Computed values

Be3As2 in I-42d by r2SCANh -> theoretical smallest direct gap 1.34 eV, mass per unit volume 3.99 g/cm^3
LaNi2P2 in I4/mmm by LDA -> average volume per atom 14.6 Å³ per atom; vs expt.: volume 15.47 Å³/atom (diffraction)
Cs2GeF6 in Fm-3m by r²SCAN -> theoretical smallest direct gap 7.37 eV
lithium magnesium titanium oxide Li2MgTiO4 in #139 by r²SCAN -> mass per unit volume 3.64 g/cm^3, signed distance to the hull of all other phases (positive above) 95 meV/atom, cohesive energy (E_coh) 5.42 eV/atom
rubidium copper iron fluoride RbCuFeF7 in #107 by r²SCAN -> magnetization M 0.00 μB/atom
gallium vanadium fluoride GaVF3 in #160 by r2SCAN+U -> average volume per atom 14.4 Å³ per atom
Li4CoO2F3 in R-3m by HSE06 -> theoretical smallest direct gap 4.61 eV
KSr2ClF4 in #99 by r²SCAN -> theoretical bandgap energy 5.66 eV
mercury uranium oxide Hg2UO4 in #12 by HSE06 -> theoretical smallest direct gap 2.07 eV
manganese vanadium oxide Mn4VO5 in #71 by r2SCAN+U -> E_form -2.00 eV/atom
intermetallic RhAu3Sn4 in #10 by r2SCAN+rVV10, for the best-conducting or the mean polarisation -> lowest plasmon energy (best-conducting or mean polarization) 12.98 eV
GaAs, doped with 10^18.02 cm⁻³ Be, grown at 800 °C with anion share 0.15 by HSE (33% exact exchange) defect energies in mass action (remark: an upper limit) -> log10 of the compensating charge concentration in cm⁻³ 12
wurtzite cadmium(II) selenide in #186, (0001)-plane biaxial strain: -2% by PBEsol -> theoretical minimum direct band gap 0.454 eV; vs expt.: unstrained CdSe (α, P63mc): band gap 1.74 eV (298 K)
GeSiO4 in #65, [100] axis strained uniaxially by +0.75% by PBE0@PBE -> theoretical bandgap energy 5.76 eV
potassium rhenium oxide K5ReO6 in #12 by r²SCAN -> mass per unit volume 4.00 g/cm^3, signed distance to the hull of all other phases (positive above) -61 meV/atom, cohesive energy (E_coh) 4.25 eV/atom
(100) intermetallic Nb2Sn5 surface in #127, a different cut by r2SCAN+rVV10 (remark: perhaps lowered by a distortion) -> surface energy per unit area 0.55 J/m^2
AlB2-type tantalum diboride in #191, at 2 GPa by r²SCAN -> (ρλ)_ab 5.799 10⁻¹⁶ Ω m², out-of-plane (c-axis) ρλ product 5.516 10⁻¹⁶ Ω m²
osmium(IV) sulfide in #136 by PW91 -> E_form -0.20 eV/atom; vs expt.: OsS2 (Pa-3): formation enthalpy -34.9 kcal/mol, or -0.504 eV/atom (298 K)
lithium osmium lead oxide LiOsPb2O6 in #225 by PBEsol -> density of states within about 0.2 eV of the Fermi energy 0.302 states/eV per atom
Li2PdF4 in P21/c by r2SCAN+rVV10 -> hole DOS mass 6.47 mₑ, energy separation between the highest and second-highest valence bands at the VBM k-point 0.06 eV, smallest separation ΔE_min to the next band for near-edge hole states 0.00 eV
norsethite barium magnesium carbonate in #166 by HSE06 -> theoretical bandgap energy 6.04 eV
HfTiN2 in C2/m, (010) surface, 13.9 Å film by LDA -> theoretical bandgap energy 0.00 eV
intermetallic Cs2TlIn2 in #139 by PBE -> E_form -0.17 eV/atom
intermetallic TiTaAl2 in #47 by r²SCAN -> lowest ω_opt(Γ) (< 0 if imaginary) 96.44 1/cm
NaSiO2(OH) in #4 by r2SCAN+rVV10 -> average volume per atom 11.4 Å³ per atom
Si4BC4S in #156 by HSE06 -> theoretical smallest direct gap 3.58 eV
magnesium beryllium oxide MgBeO2 in #122 by r²SCAN -> rigidity modulus 76 GPa, elastic modulus 197 GPa
CoFe3O6 in C2 by r2SCAN+U -> largest atomic magnetic moment 3.89 μB, volume magnetization μ0M 0.65 T, FM stabilisation energy against the most favourable competing order -249.4 meV per magnetic atom
KBrF4 in I4/mcm by r2SCAN+rVV10 -> theoretical bandgap energy 3.76 eV
zinc aluminum zirconium nitride ZnAl3ZrN5 in #160, start: r²SCAN by G0W0@r2SCAN -> smallest vertical quasi-particle gap at the G₀W₀ level with an r²SCAN reference 3.42 eV, r2SCAN-based G0W0 direct–fundamental gap difference 0.79 eV
intermetallic Ho2TcIn in #225 by PBEsol, Reuss's bound at 300 K -> PBEsol Reuss bulk modulus KR at room temperature 93.2 GPa
intermetallic Fe3Rh in #123, transition: Curie by PBE force theorem, Monte Carlo -> force-theorem Curie point 1387 K